Computed values

formula  space group  system  observed  functional  remark  Sommerfeld coefficient γ [mJ/(mol K²)]
AlB2-type titanium diboride (TiB2)  -  -  Sommerfeld coefficient 1.401 mJ/(mol K²)  PBEsol+DMFT  -  1.074
NbCo8  I4/mmm  -  -  PBEsol+DMFT  -  104.22
MgTi2Nb  P4/mmm  (110) slab, 4.7 Å slab  -  PBEsol+DMFT  doubtful: the k-mesh, or the interpolation on it, may be too coarse  24.908
Fe2AgIn3  P4/mmm  -  -  PBEsol+DMFT  -  51.912
Co5Ga3  Cmmm  -  -  PBEsol+DMFT  -  143.12
RhNiSi3Ge  Cm  -  -  PBEsol+DMFT  -  3.750
CoTeI  Pmmn  -  -  PBEsol+DMFT  -  3.648
Ti6AgAu  Pm-3  -  -  PBEsol+DMFT  -  23.000
TiNi2Cu  Pmmn  -  -  PBEsol+DMFT  -  6.384
Co4NiAg  Amm2  -  -  PBEsol+DMFT  -  195.30
Mn6CN2  P-31m  -  -  PBEsol+DMFT  -  128.70
HfPdNi  I4mm  -  -  PBEsol+DMFT  -  5.754
IrRh2S8  P-1  -  -  PBEsol+DMFT  -  14.86
W2Mo2CrC5  Pm  Amm2 ordered phase, 0% dissimilar pairs  -  PBEsol+DMFT  -  5.08
VCo4Ga3  Cmcm  at 5 GPa  -  PBEsol+DMFT  -  38.440
Hf2ZrV2Se10  C2/m  freestanding sheet, 1 monolayer  -  PBEsol+DMFT  -  77.10
La2Cr2CSi2  I4/mmm  at a pressure of 4 GPa  -  PBEsol+DMFT  -  19.096
CoAg2Cu2  I4/mmm  -  -  PBEsol+DMFT  -  56.00
Co3AuSn2  -  slab model of the (10-10) surface, thickness t ≈ 11 Å (ordered-cell indices), Si substitution at the outermost Sn sites  -  PBEsol+DMFT  -  53.724
HfNbTi2C4  P2/m  -  -  PBEsol+DMFT  -  4.472
Ni5Cu  P4/mmm  -  -  PBEsol+DMFT  -  112.02
molybdenum digermanide (MoGe2)  P6222  -  -  PBEsol+DMFT  -  0.888
Co2Pt4AuCu  P4mm  +3% isotropic strain within the (110) plane  -  PBEsol+DMFT  -  120.40
NbNi2  Fd-3m  -  -  PBEsol+DMFT  -  17.271
TiCo4Ni  F-43m  -  -  PBEsol+DMFT  -  73.20
RhCo  I41/amd  (101) slab, 13.0 Å slab  -  PBEsol+DMFT  -  27.12
LaTiNiAs2  I-4m2  at the lattice parameters of SrTiNiAs2  -  PBEsol+DMFT  -  13.450
Co2RuPdCu3  Fmm2  -  -  PBEsol+DMFT  -  72.66
YNi2Zn4  I4/mmm  -  -  PBEsol+DMFT  -  11.025
ScTiCu  P4/nmm  -  -  PBEsol+DMFT  -  12.684
Ni3Sn  I4/mmm  -  Ni3Sn (P63/mmc): Sommerfeld coefficient 9 mJ/(mol K²) (from the heat capacity, on a polycrystal)  PBEsol+DMFT  -  7.224
dicobalt silicide (Co2Si)  P-62m  at the lattice parameters of Pd2Si  -  PBEsol+DMFT  -  104.04